Formula & Space group & measured & Functional & Remark & Bulk over shear modulus & Longitudinal sound speed [km/s] & Transverse sound speed [km/s] & Mean sound speed [km/s] & Debye temperature [K] & Minimum lattice thermal conductivity [W/(m K)] \\
\hline
orthorhombic sodium aurate (NaAuO$_2$) & Cmcm, orthorhombic & - & r²SCAN & - & 2.83 & 3.22 & 1.58 & 1.77 & 215 & 0.59 \\
Sr2IrPdGa4 & Amm2 & - & r²SCAN & metallic, and in good metals electrons carry most of the heat & 2.23 & 3.68 & 1.95 & 2.18 & 233 & 0.54 \\
tetragonal RhPd$_2$Al$_3$ & P4/mmm, tetragonal & - & r²SCAN & metallic, and in good metals electrons carry most of the heat & 2.48 & 5.98 & 3.06 & 3.43 & 425 & 1.2 \\
orthorhombic Zr$_3$CoN & Cmcm, orthorhombic & - & r²SCAN & metallic, and in good metals electrons carry most of the heat & 1.79 & 6.24 & 3.53 & 3.93 & 463 & 1.2 \\
cubic Zr$_4$Sb$_3$ & I$\bar{4}$3d, cubic & - & r²SCAN & metallic, and in good metals electrons carry most of the heat & 1.86 & 5.03 & 2.82 & 3.14 & 328 & 0.73 \\
monoclinic Mg$_2$BN$_2$Br & C2/c, monoclinic & - & r²SCAN & - & 2.40 & 6.22 & 3.22 & 3.60 & 431 & 1.1 \\
Mg6Ag5Au & Cmmm & - & r²SCAN & metallic, and in good metals electrons carry most of the heat & 2.26 & 4.15 & 2.19 & 2.44 & 278 & 0.69 \\
monoclinic Nb$_2$Se$_3$ & C2/m, monoclinic & Nb2Se3 (monoclinic, Mo2S3 type, P21/m): Debye temperature 223 K (single crystal, calorimetric, relaxation calorimetry) & r²SCAN & metallic, and in good metals electrons carry most of the heat & 1.62 & 4.20 & 2.45 & 2.71 & 294 & 0.67 \\
rhombohedral MgIr$_4$Ga$_3$ & R$\bar{3}$m, rhombohedral & - & r²SCAN & metallic, and in good metals electrons carry most of the heat & 2.11 & 4.98 & 2.68 & 2.99 & 370 & 0.99 \\
monoclinic TaWSi$_4$ & C2/m, monoclinic & - & r²SCAN & metallic, and in good metals electrons carry most of the heat & 1.20 & 6.86 & 4.31 & 4.75 & 587 & 1.5 \\
Ca5Ga6 & Cmmm & - & r²SCAN & metallic, and in good metals electrons carry most of the heat & 1.94 & 4.02 & 2.22 & 2.48 & 251 & 0.55 \\
triclinic AgZn$_3$GaS$_5$ & P1, triclinic & - & r²SCAN & - & 2.51 & 5.09 & 2.60 & 2.91 & 317 & 0.77 \\
cubic La$_4$NiIn$_{12}$ & Im$\bar{3}$m, cubic & - & r²SCAN & metallic, and in good metals electrons carry most of the heat & 1.58 & 3.86 & 2.26 & 2.51 & 253 & 0.54 \\
monoclinic Mg$_2$MoO$_4$(SeO$_3$) & P2$_1$, monoclinic & - & r²SCAN & - & 1.88 & 4.98 & 2.78 & 3.09 & 383 & 1.0 \\
monoclinic LiBaAlF$_6$ & P2$_1$/c, monoclinic & - & r²SCAN & - & 1.79 & 4.25 & 2.40 & 2.67 & 340 & 0.92 \\
monoclinic CsMoHP$_2$O$_9$ & P2$_1$/c, monoclinic & - & r²SCAN & - & 1.81 & 3.31 & 1.87 & 2.08 & 248 & 0.63 \\
hexagonal RhZn$_{15}$ & P$\bar{6}$m2, hexagonal & - & r²SCAN & metallic, and in good metals electrons carry most of the heat & 2.16 & 4.63 & 2.48 & 2.77 & 343 & 0.92 \\
trigonal SrCoAsO$_6$ & P312, trigonal & - & r²SCAN+U & - & 2.14 & 6.30 & 3.38 & 3.78 & 486 & 1.4 \\
tetragonal Ba$_2$HfTiN$_4$ & P4mm, tetragonal & - & r²SCAN & - & 2.39 & 5.03 & 2.61 & 2.92 & 339 & 0.87 \\
tetragonal Mg$_6$PdCu & I4/mmm, tetragonal & - & r²SCAN & metallic, and in good metals electrons carry most of the heat & 1.73 & 5.23 & 2.99 & 3.32 & 372 & 0.88 \\
rhombohedral boron monosulfide & - & - & r²SCAN+rVV10 & - & 1.23 & 6.93 & 4.33 & 4.77 & 593 & 1.5 \\
Ti4Ga5Sn & P4/m & - & r²SCAN & metallic, and in good metals electrons carry most of the heat & 1.58 & 5.60 & 3.28 & 3.64 & 428 & 1.1 \\
Zr3RuIr2Ga3 & P-62m & - & r²SCAN & metallic, and in good metals electrons carry most of the heat & 2.37 & 5.11 & 2.65 & 2.97 & 344 & 0.88 \\
trigonal SrCaAl$_2$Si$_2$ & P$\bar{3}$m1, trigonal & - & r²SCAN & metallic, and in good metals electrons carry most of the heat & 1.35 & 6.43 & 3.92 & 4.33 & 449 & 0.96 \\